First-principles data

- orthorhombic In4N2SbAs (space group Pmm2), superlattice with 1/1 periodicity: optB88-vdW ΔE_f 0.15 eV/atom
- tetragonal Zr3LiN4 (space group I4/mmm): DFT (r2SCAN) ΔE_f -1.76 eV/atom
- tetragonal RhPt2O4 (space group P42/mmc): DFT (r2SCAN) ΔE_f -0.62 eV/atom
- cubic Sn2K2O3: DFT (r2SCAN) ΔE_f -1.59 eV/atom
- Sc2MgRu (space group P4/mmm): DFT (r2SCAN) ΔE_f -0.42 eV/atom
- half-Heusler NbCoSb (space group F-43m): DFT (r2SCAN) ΔE_f -0.20 eV/atom
- monoclinic gallium oxyhydroxide (GaO(OH)) (space group Cm): DFT (r2SCAN) ΔE_f -1.71 eV/atom [measured: GaO(OH) (Pnma): formation enthalpy -705.1 kJ/mol (powder, from solubility measurements and heat-capacity entropy)]
- tetragonal AlRu2Ta3 (space group P4/mmm): DFT (PBEsol) ΔE_f -0.23 eV/atom
- Fe3Co2 (space group Pnma): DFT (PBE) ΔE_f -0.05 eV/atom
- La2MgNiO6 (space group P21/c): DFT (PBE) ΔE_f -2.51 eV/atom
- MgCd2TeO6 (space group P21/c): r2SCAN+rVV10 ΔE_f -1.73 eV/atom
- hexagonal AlCo7 (space group P-6m2): DFT (r2SCAN) ΔE_f -0.04 eV/atom
- cubic diruthenium phosphide (Ru2P) (space group Fm-3m): DFT (PBE) ΔE_f -0.31 eV/atom
- cubic CuBaO3 (space group Pm-3m): r2SCAN+rVV10 ΔE_f -1.53 eV/atom
- tetragonal Ru2LaP2 (space group I4/mmm): DFT (r2SCAN) ΔE_f -1.16 eV/atom
- In2AlAsSb2 (space group I-4m2): DFT-LDA ΔE_f -0.16 eV/atom
- tetragonal Be3PtIr3Tc (space group P4mm): DFT (r2SCAN) ΔE_f -0.58 eV/atom
- tetragonal aluminum thiophosphate (AlPS4) (space group P-42m): optB86b-vdW ΔE_f -0.57 eV/atom
- tetragonal Rh2GdP2 (space group P4/nmm): DFT (r2SCAN) ΔE_f -1.18 eV/atom
- NpGeS (space group Pmmn): DFT (r2SCAN) ΔE_f -1.35 eV/atom
- orthorhombic MoNbPb2Se4 (space group Pmm2): rev-vdW-DF2 ΔE_f -0.61 eV/atom
- monoclinic AuKSb (space group C2/m), spin-restricted: DFT (r2SCAN) ΔE_f -0.48 eV/atom
- CaU3O10 (space group P-1): DFT (r2SCAN) ΔE_f -3.31 eV/atom
- tetragonal RuNbGe2 (space group I-4m2): PET-OMat-S (machine-learned potential) ΔE_f -0.09 eV/atom
- SrIr2B2 (space group I4/mmm): DFT (PBE) ΔE_f -0.54 eV/atom
- Y4Ni3Si4 (space group P-6m2): DFT (r2SCAN) ΔE_f -0.67 eV/atom
- Cs4SnWCl12 (space group P4/mmm): DFT (PBEsol) ΔE_f -1.53 eV/atom
- K3NaCl4 (space group P4/mbm): DFT (r2SCAN) ΔE_f -2.17 eV/atom
- tetragonal WMoCa2O8 (space group I-4): DFT (PBEsol) ΔE_f -2.66 eV/atom
- tetragonal Be5NiC (space group P4/mmm): DFT (PBE) ΔE_f -0.19 eV/atom
- NiFeF6 (space group R-3): DFT (r2SCAN) ΔE_f -2.26 eV/atom
- 2H-copper scandium oxide (space group P63/mmc): hybrid DFT (HSE06) ΔE_f -2.53 eV/atom